{"compound": "Sn₈S₃SeTe₄", "space_group": "R3̄m", "method": "rev-vdW-DF2", "volume [Å^3/atom]": 30}
{"compound": "Yb₃InC", "space_group": "Pm3̄m", "system": "-1.5% uniaxial deformation along [111]", "method": "DFT-PBEsol", "remark": "doubtful: two programs disagree under PBEsol", "volume [Å^3/atom]": 24}
{"compound": "SrGa₂P₂", "space_group": "P6₃/mmc", "method": "DFT-r2SCAN", "volume [Å^3/atom]": 22}
{"compound": "KAlSeTe", "space_group": "I2₁2₁2₁", "system": "+2.4% uniaxial deformation along [010]", "method": "r2SCAN+SOC", "volume [Å^3/atom]": 33}
{"compound": "CaTaNO2", "space_group": "P4mm", "method": "SevenNet-l3i5 (machine-learned potential)", "volume [Å^3/atom]": 14}
{"compound": "Pt₅Ag₇", "space_group": "Pm", "method": "DFT-r2SCAN", "volume [Å^3/atom]": 16}
{"compound": "ZrFe0.25Co0.75Si", "space_group": "Pnma", "system": "random alloy", "method": "DFT-r2SCAN", "volume [Å^3/atom]": 15}
{"compound": "CsCl-type NiMn", "system": "ε_biax = +0.5% in the (001) plane", "observed": "unstrained NiMn (Pm-3m): volume = 13.23 Å³/atom (diffraction)", "method": "MEAM (force field)", "volume [Å^3/atom]": 12}
{"compound": "PtPdSi", "space_group": "Amm2", "method": "DFT-r2SCAN", "volume [Å^3/atom]": 14}
{"compound": "BiPTe2S", "space_group": "P2/m", "method": "r2SCAN+D3(BJ)", "volume [Å^3/atom]": 28}
{"compound": "Y₂RhPd", "space_group": "Pmc2₁", "method": "DFT-r2SCAN", "volume [Å^3/atom]": 22}
{"compound": "Li₂MoS₄", "space_group": "I4̄2m", "method": "DFT (LDA)", "volume [Å^3/atom]": 22}
{"compound": "triclinic CuWO₄", "observed": "volume = 11.02 Å³/atom (diffraction)", "method": "DFT-r2SCAN", "volume [Å^3/atom]": 11}
{"compound": "Ba₂PtFeZn₆", "space_group": "Fm3̄m", "method": "DFT-PBEsol", "volume [Å^3/atom]": 22}
{"compound": "NaCl-type BaO", "method": "vdW-DF-cx", "volume [Å^3/atom]": 21}
{"compound": "MgCuZn", "space_group": "P4̄m2", "method": "DFT-r2SCAN", "volume [Å^3/atom]": 15}
{"compound": "NaBiTeSe", "space_group": "R3m", "method": "DFT-r2SCAN", "volume [Å^3/atom]": 30}
{"compound": "Co₃Ga₂SnGe", "space_group": "C2/c", "system": "treated as non-magnetic", "method": "DFT-r2SCAN", "volume [Å^3/atom]": 14}
{"compound": "Mo₅As₄", "space_group": "I4/m", "method": "DFT-r2SCAN", "volume [Å^3/atom]": 17}
{"compound": "Hg₂Ge₂AsP₃", "space_group": "C2", "method": "DFT-HSE06", "volume [Å^3/atom]": 23}
{"compound": "RhSn₂", "space_group": "I4/mcm", "observed": "volume = 19.25 Å³/atom (diffraction)", "method": "DFT-r2SCAN", "volume [Å^3/atom]": 20}
{"compound": "TiRhCu₂Ni₂", "space_group": "P4̄m2", "system": "superlattice with a 2 + 2 repeat", "method": "DFT-r2SCAN", "volume [Å^3/atom]": 12}
{"compound": "Zr₃TiO₈", "space_group": "I4̄2m", "system": "ε_biax = -0.8% in the (001) plane", "method": "DFT-HSE06", "volume [Å^3/atom]": 11}
{"compound": "ZrIrZn", "space_group": "Cmcm", "method": "DFT-r2SCAN", "volume [Å^3/atom]": 17}
{"compound": "La₅CrPb₃", "space_group": "P6̄2m", "method": "DFT-r2SCAN", "volume [Å^3/atom]": 33}
{"compound": "RbSr₄BiCu₂O₈", "space_group": "P1̄", "method": "DFT-r2SCAN", "volume [Å^3/atom]": 16}
{"compound": "Ni4AlPSe4", "space_group": "P-42c", "method": "r2SCAN+rVV10", "volume [Å^3/atom]": 20}
{"compound": "ScFe₂In", "space_group": "Fm3̄m", "method": "DFT (LDA)", "remark": "doubtful", "volume [Å^3/atom]": 14}
{"compound": "Y2BiO2", "space_group": "I4/mmm", "system": "+4.5% uniaxial strain along [100]", "method": "HISS", "volume [Å^3/atom]": 20}
{"compound": "RbCo₂Cl₆", "space_group": "C2/c", "method": "r2SCAN+U+rVV10", "volume [Å^3/atom]": 28}
{"compound": "Mn2Ni9Pd", "space_group": "P4/mmm", "method": "DFT-r2SCAN", "volume [Å^3/atom]": 11}
{"compound": "LiRu₂B₂", "space_group": "P4/mbm", "method": "DFT-r2SCAN", "volume [Å^3/atom]": 10}